Formula & Symmetry & System & expt. & Method & Remark & Result \\
\hline
Pt5AgP & P4/mmm, #123 & - & - & r2SCAN, from the optical spectrum & - & plasma energy of the free electrons 5.54 eV \\
Sb2OCl8 & P1, #1 & - & - & r2SCAN+D4 & - & calculated least direct gap 2.80 eV \\
Li2CoFe3O8 & P2/c, #13 & - & - & DFT-r2SCAN & - & largest atomic moment 3.82 μB; magnetisation 0.08 T; lead of parallel spins over the best other order -78.3 meV per magnetic atom \\
LaVSe3 & Cmcm & - & - & DFT-PBE & - & density 6.12 g/cm³; energy above competing phases 189 meV/atom; cohesive energy 4.69 eV/atom; states at Fermi level 0.64 per eV per atom \\
Na5Co2Al3O10 & C2/m, #12 & - & - & r2SCAN+rVV10 & without LO-TO splitting & top optical phonon 736 cm-1 \\
Na2Au & I4/mcm & - & volume = 25.31 Å³/atom (diffraction) & DFT-PBEsol & - & volume 24.6 Å³/atom \\
CsLuSI2 & Pnma, #62 & - & - & DFT-PBE & - & density 4.85 g/cm³; energy above competing phases 47 meV/atom; cohesive energy 3.75 eV/atom \\
Pd2AuInSn & P3m1, #156 & - & - & DFT-PBEsol & - & bulk modulus 128 GPa \\
TiNbInC & P63mc & - & - & DFT-PBE & - & density of states within about 0.2 eV of the Fermi level 0.361 states/eV per atom \\
Sr2NH & R-3m, #166 & -1.2% axial strain in the [11-20] direction & - & PBEsol on HSE06 bands + spin-orbit coupling & - & electron mobility at 300 K (mean over directions) 68.21 cm²/(V s); electron mobility at 300 K (along the stress) 59.60 cm²/(V s); electron mobility at 300 K (across the stress, on average) 72.52 cm²/(V s) \\
BaSr3Sb2O & I4mm & - & - & DFT-r2SCAN & - & density 4.88 g/cm³; cohesive energy 4.04 eV/atom \\
KW4O8 & I4/m, #87 & - & - & DFT-r2SCAN & - & volume 11.3 Å³/atom \\
2H-SiC & - & at 6 gigapascals & SiC (4H, P63mc) at ambient pressure: thermal conductivity = 4.9 W/(cm K) (298 K, high purity); SiC (6H, P63mc): thermal conductivity = 4.9 W/(cm K) (single crystal, in the basal plane, 300 K, n-type, N impurity 1e17 per cm3, longitudinal heat flow); SiC (6H, P63mc) at ambient pressure: thermal conductivity = 273 W/(m K) (single crystal, along c, 300 K, semi-insulating) & DFT-PBEsol & - & lowest optical phonon at the zone centre (negative if imaginary) 250.8 cm⁻¹; mean lattice thermal conductivity at 300 K 605.0 W/(m K); lattice thermal conductivity across the c axis at 300 K 634.4 W/(m K); lattice thermal conductivity along the c axis at 300 K 546.2 W/(m K); mean lattice thermal conductivity at 300 K with a single isotope of each element 694.4 W/(m K) \\
HgWO4 & C2/c & - & - & DFT-r2SCAN & - & mean electron mass 0.81 m_e \\
ordered Na0.25Li0.75SrAs & P63mc, #186 & - & - & r2SCAN+rVV10 & - & density 3.99 g/cm³; cohesive energy 3.32 eV/atom \\
CaFeF5 & C2/c, #15 & compare: mixture & CaFeF5 (P21/c): volume = 14.11 Å³/atom (diffraction) & DFT-PBE & - & volume in PBE 15.03 Å³ per atom; formation energy in PBE -2.927 eV per atom; largest moment on an atom in PBE 3.85 μB \\
InSbNAs & P3m1, #156 & - & - & r2SCAN+rVV10 & doubtful: the gap is so narrow that the bands may be crossed or inverted & calculated band gap 0.06 eV \\
RbLa3O4F2 & P-3m1, #164 & - & - & DFT-HSE06 & - & energy of formation -3.46 eV/atom \\
AgNiF3 & Pm-3m & - & - & PBE+U & - & net moment 0.00 μB/atom \\
TaFeB & P-62m, #189 & spin polarisation off & - & DFT-r2SCAN & - & density 12.74 g/cm³; cohesive energy 6.77 eV/atom; states at Fermi level 0.60 per eV per atom \\
KBi & Pmma, #51 & - & - & vdW-DF-cx & - & density 6.03 g/cm³; energy above competing phases 14 meV/atom; states at Fermi level 0.32 per eV per atom \\
YbCuGe & P63/mmc, #194 & - & - & phonons alone in r2SCAN, at 300 K & - & mean free path of electrons at 300 K in r2SCAN 3.7 nm \\
TaSbO4 & C2/c, #15 & - & - & r2SCAN+rVV10 & - & energy of formation -2.35 eV/atom \\
BaS2O7 & Cc & - & - & DFT-HSE06 & - & calculated band gap 7.34 eV \\